orthorhombic ZnSb in Pbca
functional: r²SCAN
shear modulus G: 35.1 GPa
elastic modulus: 87.0 GPa
lateral contraction ratio ν: 0.24
D_calc: 6.36 g/cc
bulk modulus of elasticity: 55.4 GPa
AU: 0.29
measured: shear modulus 30.6 GPa (polycrystal, 295 K, from ultrasonic speeds and density), Young's modulus 80.6 GPa (single crystal, 300 K, Hill average of ultrasonic elastic constants), Poisson's ratio 0.253 (single crystal, 300 K, Hill average of ultrasonic elastic constants), density 6.33 g/cm³ (orthorhombic, 298 K), bulk modulus 54.8 GPa (roughly, at 300 K, from ultrasonic elastic constants)